Computed values

crystal & symmetry & case & measured & functional & remark & result \\
\hline
CsZnPuTe3 & Cmcm & - & - & r2SCAN+rVV10 shifted to the HSE06 gap & - & computed absorption onset relative to the band gap 0.38 eV; direct optical absorption onset E$_{onset}$ at 10 μm⁻¹ 2.23 eV; optical absorption coefficient for vertical transitions at a wavelength of 589 nm 1.8 per μm; η$_{max}$ of an ideal 0.5 μm thick solar cell (direct transitions only) 17.9 % \\
Rh$_{5}$Ru$_{2}$O$_{12}$ & P$\bar{1}$, #2 & - & - & r²SCAN & - & maximum magnetic moment on an individual atom 0.71 μB; magnetic polarization J 0.00 T; magnitude of the spin polarization at the Fermi level 0.00 %; magnetic energy difference ΔE = E$_{other}$ − E$_{FM}$ (lowest-energy other order) -24 meV per magnetic atom \\
C$_{5}$H$_{4}$P$_{2}$O$_{3}$Te$_{2}$ & P$\bar{1}$, #2 & - & - & HSE06+D3(BJ) & - & computed direct band gap 1.852 eV; hole effective mass (harmonic mean over directions) 1.313 m₀ \\
Sr2Ru2O7 & Fd-3m & - & - & r²SCAN & - & reflectivity for light of wavelength 450 nm 29 %; reflectivity for light of wavelength 550 nm 32 %; reflectivity for light of wavelength 633 nm 38 %; reflectivity for light of wavelength 650 nm 38 % \\
V$_{6}$GaAl & Pm$\bar{3}$, #200 & - & - & r²SCAN & - & maximum spin moment within an atomic sphere 1.17 μB \\
TlAgFe$_{2}$Cl$_{8}$ & R$\bar{3}$, #148 & - & - & r2SCAN+U+rVV10 & - & paramagnetic Curie–Weiss temperature -26 K \\
ZrAg$_{2}$In & Fm$\bar{3}$m, #225 & - & - & rev-vdW-DF2 & - & computed bandgap 0.00 eV \\
TiP-type HfAs & - & holes & - & HSE06+SOC & - & maximum power factor divided by relaxation time at 300 K 0.14 ×10¹⁰ W/(m K² s) \\
Zr$_{5}$SiBi$_{3}$ & P6$_{3}$/mcm, #193 & - & - & r²SCAN & - & DOS at E$_{F}$ 0.46 per eV per atom \\
GdYbCd$_{2}$ & Fm$\bar{3}$m, #225 & - & - & r²SCAN & - & per-atom electron population of the occupied Yb(4f) states 13.8; Yb 4f-band center vs. E$_{F}$ (occupied states) -0.38 eV; per-atom electron population of the occupied Cd(4d) states 9.9; Cd 4d-band center vs. E$_{F}$ (occupied states) -9.01 eV \\
Zr4O & R-3 & (2-1-16) surface & - & r2SCAN+rVV10 & - & vacuum work function 3.81 eV \\
Ba$_{3}$Tb$_{2}$IrO$_{9}$ & P$\bar{3}$m1, #164 & - & - & r²SCAN & 4f levels left out & energy above the convex hull 0.0 meV atom⁻¹; density 7.57 g cm⁻³; net magnetic moment excluding 4f moments 0.00 μB per formula unit; E$_{form}$ (SOC) -2.794 eV per atom \\
BaAu$_{2}$ & P6/mmm, #191 & - & - & r²SCAN & - & EFG V$_{zz}$ (Ba) -0.31 ×10²¹ V/m²; (V$_{xx}$ − V$_{yy}$)/V$_{zz}$ at the Ba site 0.00; absolute value of eQV_zz/h at the barium nucleus 1.77 MHz; highest nuclear quadrupole resonance frequency of barium 0.884 MHz \\
Ba4Nb3O10 & I4/mmm & - & - & r²SCAN & - & plasma frequency 3.5 eV; r.m.s. band velocity at the Fermi level 0.52 ×10⁶ m/s; Fermi-level density of states g(E$_{F}$) summed over spin 0.25 per eV per atom; electron-phonon interaction constant λ$_{el}$-ph 0.23; electron-phonon coupling parameter for transport 0.27; λ$_{tr}$-weighted median phonon energy 43 meV \\
SrNi$_{2}$Al & P6$_{3}$/mmc, #194 & - & - & r²SCAN & - & Sr 4d contribution to N(E$_{F}$) in states per eV per Sr atom 0.31; Ni 3d contribution to N(E$_{F}$) in states per eV per Ni atom 0.56; Al 3p contribution to N(E$_{F}$) in states per eV per Al atom 0.51 \\
La$_{6}$SiAs$_{2}$Se$_{3}$ & C2/m, #12 & - & - & r2SCAN+rVV10 & - & Re(ε) at 633 nm 5.6; optical dielectric constant (imaginary part, 633 nm) 4.4 \\
InVF$_{6}$ & R$\bar{3}$, #148 & - & - & r2SCAN+U & - & per-atom electron population of the occupied F(2p) states 5.6; band center ε_2p − E$_{VBM}$ of occupied F states -4.61 eV \\
Ca$_{3}$Rh$_{8}$B$_{6}$ & Fmmm, #69 & P at infinite dilution & - & r²SCAN & it replaces B; with a chemical potential of -1.11 eV for the replaced atom & solution energy relative to the elemental solute -1.70 eV \\
Nb$_{9}$O$_{21}$(PO$_{4}$) & I$\bar{4}$, #82 & - & volume = 13.31 Å³/atom (diffraction) & r²SCAN & - & volume 13.4 A^3/atom \\
NiTi$_{3}$Te$_{6}$ & R$\bar{3}$, #148 & - & - & HSE & - & computed bandgap 0.00 eV \\
LiBa$_{2}$BiO & P4/mmm, #123 & - & - & r2SCAN+rVV10 & - & volume 27.7 A^3/atom \\
Sc$_{2}$Sn$_{2}$O$_{7}$ & P2$_{1}$/c, #14 & - & - & r²SCAN & - & formation enthalpy -2.60 eV per atom \\
Ta$_{2}$Fe$_{3}$Ir & P6$_{3}$/mmc, #194 & - & - & r2SCAN+SOC & - & local orbital moment on Fe for spin quantisation along the c axis 0.083 μB; orbital moment per Fe atom (M ∥ a) 0.111 μB \\
RhAg$_{4}$Zn$_{5}$ & P4/mmm, #123 & - & - & r²SCAN & - & reflectivity for light of wavelength 450 nm 56 %; reflectivity for light of wavelength 550 nm 70 %; reflectivity for light of wavelength 633 nm 80 %; reflectivity for light of wavelength 650 nm 81 % \\